crystal  space group  system  experiment  functional  remark  result
w-AlN  -  C–Li complex (C$_\text{N}$–Li$_\text{Al}$)  -  PBE0  C_N–Li_Al(+4) can rearrange into a lower defect; C_N–Li_Al(+4) may not be converged; C_N–Li_Al(+3) can rearrange into a lower defect; C_N–Li_Al can rearrange into a lower defect  transition level above valence band (+4/+3) 1.16 eV
Sc$_{2}$In$_{2}$BN$_{5}$  R3m  -  -  PET-OMAD-S (machine-learned potential)  without LO-TO splitting  highest zone-center phonon frequency 676 cm⁻¹
reidite (ZrSiO4)  I41/a  Mn on Zr's site  -  r2SCAN with HSE06 band edges  -  emission width at 300 K (electron capture at charge -1) 0.76 eV
OsPdAs  F$\bar{4}$3m  -  -  PBEsol+SOC  -  density of states within about 0.2 eV of the Fermi level 0.444 states/eV per atom; mean Fermi velocity 6.600 10⁵ m/s
TiOBr  Pmmn  -  band gap 1.65 eV (bulk)  HSE06 hybrid DFT  -  theoretical least direct gap 2.32 eV
RbTlBa2Br6  R3  on the lattice of KTlBa2Br6  -  DFT (PBEsol)  -  static dielectric constant 7.0
Sc$_{3}$ZrPd$_{2}$  P4/mmm  -  -  r2SCAN meta-GGA  -  shear modulus 37.5 GPa; Young's modulus 99.4 GPa; Poisson ratio 0.33; density 6.15 g/cm³; hydrostatic bulk modulus 94.2 GPa; universal anisotropy index 0.31
LiDyO$_{2}$  Pnma  -  -  r2SCAN meta-GGA  without LO-TO splitting  highest zone-center phonon frequency 682 cm⁻¹
BaGeSi$_{3}$O$_{9}$  P$\bar{6}$c2  holes  -  r2SCAN + spin-orbit coupling  -  Seebeck coefficient at 600 K (doping 1e+18 per cm³) 760 μV/K; Seebeck coefficient at 600 K (doping 1e+19 per cm³) 562 μV/K; Seebeck coefficient at 600 K (doping 1e+20 per cm³) 364 μV/K; Seebeck coefficient at 600 K (doping 1e+21 per cm³) 170 μV/K
Co$_{2}$RuZnN  P4/mmm  -  -  r2SCAN meta-GGA  -  permittivity at 633 nm (ε1) -3.6; permittivity at 633 nm (ε2) 22
BaSrAg3  Cmcm  -  -  r2SCAN meta-GGA  -  quadrupole coupling size (Sr) 2.72 MHz; highest NQR line (Sr) 0.427 MHz
4H-SrMnO3  P63/mmc  -  volume 11.64 Å³/atom (diffraction)  r2SCAN+U  -  volume 11.7 Å³ per atom
L11 NiCu  -  -  -  r2SCAN meta-GGA  -  resistivity times mean free path along worst axis 9.86 ×10⁻¹⁶ Ω m²
Mg8Pd2Sn  C2/m  -  -  r2SCAN meta-GGA  -  electrons per atom (filled shells, Pd 4d) 9.7; band centre from the Fermi level (filled shells, Pd 4d) -3.60 eV; electrons per atom (filled shells, Sn 5s) 1.8; band centre from the Fermi level (filled shells, Sn 5s) -7.50 eV; electrons per atom (filled shells, Sn 5p) 4.3; band centre from the Fermi level (filled shells, Sn 5p) -2.63 eV
CuAl$_{3}$As$_{2}$Se$_{2}$  P$\bar{4}$m2  -  -  r2SCAN meta-GGA  -  energy above hull 10 meV/atom; cohesive energy 3.86 eV/atom; density 4.22 g/cm³
YNbRh$_{2}$Bi$_{2}$  Pmn2$_{1}$  -  -  r2SCAN meta-GGA  -  largest longitudinal e 0.65 C/m²; largest longitudinal d 5.7 pC/N; largest shear d 9.8 pC/N; size of hydrostatic d 1.6 pC/N; largest longitudinal g 24.5 mV m/N; largest thickness coupling k2 1.0 %
V$_{2}$SiO$_{4}$  Fd$\bar{3}$m  (100)-oriented surface  -  r2SCAN+U  -  surface ionization energy 4.49 eV
RbErMgCl6  P-31c  -  -  r2SCAN+rVV10 shifted to the HSE06 gap  -  refractive index at long wavelengths 1.63; electronic permittivity 2.66; refractive index at 589 nm 1.65; birefringence at long wavelengths 0.011; birefringence at 589 nm 0.012; Abbe number 46
PtSnSe$_{3}$  C2/m  -  -  DFT-LDA  doubtful: it includes the strain energy of another functional's geometry  formation energy -0.25 eV per atom
Sr$_{2}$AgSbO$_{6}$  P2$_{1}$/c  -  -  r2SCAN meta-GGA  -  electrons per atom (filled shells, Ag 4d) 9.1; band centre from the valence band top (filled shells, Ag 4d) -3.96 eV; electrons per atom (filled shells, Sb 5s) 0.7; band centre from the valence band top (filled shells, Sb 5s) -7.52 eV; electrons per atom (filled shells, Sb 5p) 1.0; band centre from the valence band top (filled shells, Sb 5p) -4.06 eV
CaCu$_{2}$In$_{2}$  C2/m  -  -  r2SCAN meta-GGA  -  colour CIELAB (L*) 79; colour CIELAB (a*) 6; colour CIELAB (b*) 3; colour CIELAB (C*) 7
MgPt$_{3}$Ga$_{2}$  P6/mmm  -  -  r2SCAN meta-GGA  -  electrons per atom (filled shells, Pt 5d) 9.1; band centre from the Fermi level (filled shells, Pt 5d) -3.81 eV; electrons per atom (filled shells, Ga 4s) 1.2; band centre from the Fermi level (filled shells, Ga 4s) -7.05 eV; electrons per atom (filled shells, Ga 4p) 2.2; band centre from the Fermi level (filled shells, Ga 4p) -4.06 eV
V$_{2}$O$_{3}$(SeO$_{3}$)$_{2}$  P2$_{1}$/c  -  -  HSE06 hybrid DFT  -  theoretical band gap 3.21 eV
Al$_{3}$As$_{2}$Sb  Pmn2$_{1}$  Si substituting for Al (next to 4 As), 1 of 12 replaced  -  optB88-vdW  doubtful: it includes the strain energy of another functional's geometry  substitution energy 2.05 eV